DFT results

Q: What does r2SCAN+U give for a neutral O vacancy in Ba2NiWO6 (Fm-3m) (O-rich)?
A: The Δμ_tot is 0.0 μB.

Q: What does HSE06 give for F on O's site in SbO2F (Cc) (site 4a at 0.07 0.08 0.75) (remark: further charges may be stable)?
A: The transition level ε(0/+1) measured from the VBM is 3.18 eV and the transition level ε(0/+1) measured down from the CBM is 0.05 eV.

Q: What does HSE06 give for Td-WTe2?
A: The calculated band gap with SOC is 0.00 eV.
Experiment gives WTe2 (1T' monolayer, Pmn21) a band gap of 0.06 eV (monolayer, film, doped, ARPES).

Q: What does r2SCAN give for Cs4SrPb3F12 (Im-3m, cubic)?
A: The electron density-of-states effective mass is 1.3 m₀, the conduction band effective density of states Nc at 300 K is 3.8e+19 cm^-3, the gap to the next-higher conduction band is 0.00 eV, the hole effective mass mh* is 0.67 m₀, the hole density-of-states effective mass is 0.63 m₀ and the valence band effective density of states Nv at 300 K is 1.3e+19 cm^-3.